Computed values

DFT-r2SCAN predicts that rhombohedral CoTiF₆ (R3̄, no. 148) has a density of 3.53 g/cm³, an energy above competing phases of -48 meV/atom and a cohesive energy of 4.99 eV/atom.
r²SCAN linear response, mean field gives monoclinic AuVF₆ (P2/m, no. 10) a mean-field Néel temperature by linear response of 402 K.
DFT-PBE gives orthorhombic NaCuZrSe₃ (Cmcm, no. 63) a theoretical least direct gap of 0.20 eV. Experimentally, NaCuZrSe3 (Pnma) has a band gap of 1.0 eV (powder, diffuse reflectance).
DFT-r2SCAN predicts that tetragonal ZrIn₂ (I4₁/amd, no. 141) has a formation energy of -0.40 eV per atom. Experiment gives it a formation enthalpy of -114.6 kJ/mol (298 K, drop solution calorimetry in liquid aluminium).
r²SCAN+U predicts that NaCoF3 (Pnma) has a volume of 11.7 Å³ per atom. In the lab, NaCoF3 (Pnma) shows a volume of 11.83 Å³/atom (293 K, diffraction).
DFT-r2SCAN predicts that hcp Sc (P63/mmc) (at 3 GPa) has a volume of 23.7 Å³ per atom. In experiments on Sc (P63/mmc) at ambient pressure, the volume is 25.00 Å³/atom (diffraction).
PBE+D3(BJ) gives trigonal ordered In₀.₅Al₀.₅P₀.₅Sb₀.₅ (P3m1, no. 156) a density of states within about 0.4 eV of the Fermi level of 0.121 states/eV per atom.
PET-OMat, anharmonic (SCPH) (on a structure that the potential relaxed and DFT didn't) predicts that CsYV2O7 (R3m) (temperature: 300) has a lowest static frequency in the superlattice at 300 K by SCPH in a learned potential of 24 cm⁻¹, a static frequency of the softest mode that doubles the cell at 300 K by SCPH in a learned potential of 24 cm⁻¹, an anharmonicity σ at 300 K by SCPH in a learned potential of 0.26, a vibrational free energy at 300 K by SCPH in a learned potential of 20.6 meV per atom and a temperature from which it is stable by SCPH in a learned potential of 20 K.
an optimally tuned hybrid (PBE-based) predicts that chalcopyrite magnesium silicon phosphide has a theoretical excess of the least direct gap over the band gap, by the optimally tuned hybrid of 0.00 eV, a tuned share of exact exchange at short range of 25.3 % and a spread of the Wannier function that it's tuned on of 2.95 Å².
DFT-HSE06 predicts that trigonal Ca₂(CN₂)F₂ (P3̄m1, no. 164) (remark: without LO-TO splitting) has a highest zone-center phonon frequency of 2182 cm⁻¹.
r²SCAN+rVV10 gives orthorhombic LaIn₂I₅ (Amm2, no. 38) (remark: or more) an electron mass in the heaviest direction of 50 mₑ and a hole mass in the heaviest direction of 50 mₑ.
DFT-r2SCAN gives monoclinic Na₃TaO₄ (sodium orthotantalate) (C2/c, no. 15) a volume of 12.0 Å³ per atom.
CHGNet 0.3.0 (machine-learned potential) predicts that ZnTe (F-43m) (+0.5% biaxial strain in the (111) plane) has a volume of 29.7 Å³ per atom. When unstrained ZnTe (F-43m) is measured, the volume is 28.22 Å³/atom (diffraction).
PET-MAD-S 1.6 (machine-learned potential) gives hexagonal lanthanum oxide (at 5 GPa) a mean lattice thermal conductivity at 300 K of 6.595 W/(m K), a lattice thermal conductivity across the c axis at 300 K of 6.966 W/(m K), a lattice thermal conductivity along the c axis at 300 K of 5.854 W/(m K) and a mean lattice thermal conductivity at 300 K with a single isotope of each element of 6.598 W/(m K).
DFT-HSE06 gives monoclinic Y₂HfWO₈ (C2, no. 5) a theoretical band gap of 4.26 eV.
DFT-r2SCAN predicts that CaWO4 (P2/c) has a highest vibration at Γ, without the longitudinal shift of 911 cm⁻¹, a strongest Raman line between 700 and 1400 cm⁻¹ of 911 cm⁻¹, a scattering efficiency of the strongest Raman line between 700 and 1400 cm⁻¹ of 372.7 10⁻⁹ per cm and steradian, a scattering efficiency of all the Raman lines between 700 and 1400 cm⁻¹, longitudinal ones aside of 469.8 10⁻⁹ per cm and steradian and a share of the strongest Raman line between 700 and 1400 cm⁻¹ in the spectrum's area of 32 %. Experimentally, CaWO4 (scheelite, I41/a) has a highest zone-centre phonon of 912 cm⁻¹ (quoted from earlier observation).
DFT-PBEsol predicts that InGaPSb (P4mm) has a lowest optical phonon at the zone centre (negative if imaginary) of 19.72 cm⁻¹.
DFT-r2SCAN predicts that orthorhombic ScRh₂PdB (Pmma, no. 51) has a density of 8.75 g/cm³, an energy above competing phases of -3 meV/atom, a cohesive energy of 5.83 eV/atom and a states at Fermi level of 0.03 per eV per atom.
DFT-r2SCAN predicts that hexagonal Zr₆RuTe₂ (P6̄2m, no. 189) has a width of the hyperbolic range of photon energy of 0.00 eV, a chroma C* of 3, a lightness L* of 79, a redness a* of 0.00, a yellowness b* of 3 and a least plasma energy over polarisations of 2.14 eV.
r²SCAN, averaged at 300 K gives rhombohedral Li₈TeO₆ (R3̄, no. 148) a mean hole mass of 7.64 mₑ.
r²SCAN+U gives monoclinic Na₂MgFeO₄ (P2/c, no. 13) a net magnetic moment of 0.00 μB per atom.
optB88-vdW gives the (10-10) surface of MgYAg (P-62m) (19.6 Å film) (remark: doubtful: it includes the strain energy of another functional's geometry) a surface energy of 1.37 J/m².
GW (G₀W₀@PBEsol) gives InP (indium phosphide) (+0.75% biaxial strain in the (111) plane) a theoretical band gap of 1.04 eV. Measurements on unstrained InP (cubic (-43m), F-43m) find a band gap of 1.35 eV.
PET-OMat-S (machine-learned potential) predicts that α-B (R-3m) (-3% biaxial strain in the (0001) plane) has a volume of 6.8 Å³ per atom. Measurements on unstrained B (R-3m) find a volume of 7.32 Å³/atom (diffraction).
r²SCAN, from the elastic constants predicts that cubic Tm₃ScNi₈Sn₄ (Pm3̄m, no. 221) has a longitudinal sound speed of a polycrystal of 4.49 km/s, a shear sound speed of a polycrystal of 2.24 km/s and a Debye temperature from the elastic constants of 298 K.
DFT-HSE06 predicts that hexagonal Tm₄BeS₇ (P6₃, no. 173) (remark: 4f moments left out) has a net magnetic moment of 0.00 μB per atom.
PBE+D3(BJ) predicts that trigonal ZnSiN₂ (zinc silicon nitride) (P3m1, no. 156) has a lowest optical phonon at the zone centre (negative if imaginary) of 160.1 cm⁻¹.
r²SCAN+D4 gives orthorhombic Te₂SeO₇ (Pnma, no. 62) a static dielectric constant of 14.8.
DFT-r2SCAN gives rhombohedral Ti₂VB₄C (R3̄m, no. 166) a formation energy of -0.94 eV per atom.
Boltzmann equation in r²SCAN predicts that cubic Be₃WN₄ (P4̄3m, no. 215) (temperature: 300) has a mean lattice thermal conductivity in r2SCAN at 300 K of 54.9 W/(m K), a lattice thermal conductivity in its worst direction at 300 K by the Boltzmann equation in r2SCAN of 54.88 W/(m K), a ratio of the best direction's lattice thermal conductivity to the worst's at 300 K by the Boltzmann equation in r2SCAN of 1.00, a mean width of the phonons, as a share of their frequency, at 300 K by the Boltzmann equation in r2SCAN of 0.4 % and a share of the lattice thermal conductivity that is tunnelling between modes at 300 K by the Boltzmann equation in r2SCAN of 1 %.
DFT-r2SCAN predicts that tetragonal YGaN₂ (P4̄m2, no. 115) (at 5 GPa) has a lattice constant a of 3.437 Å, a lattice constant c of 4.798 Å, a density of 5.469 g/cm³, a mean distance to the nearest neighbour of 2.049 Å, a shortest distance from Ga to its first shell of neighbours of 1.997 Å and a longest distance from Ga to its first shell of neighbours of 1.997 Å.
rev-vdW-DF2 predicts that rhombohedral PtGeBr₆ (R3̄, no. 148) has a density of 5.08 g/cm³ and an energy above competing phases of 72 meV/atom.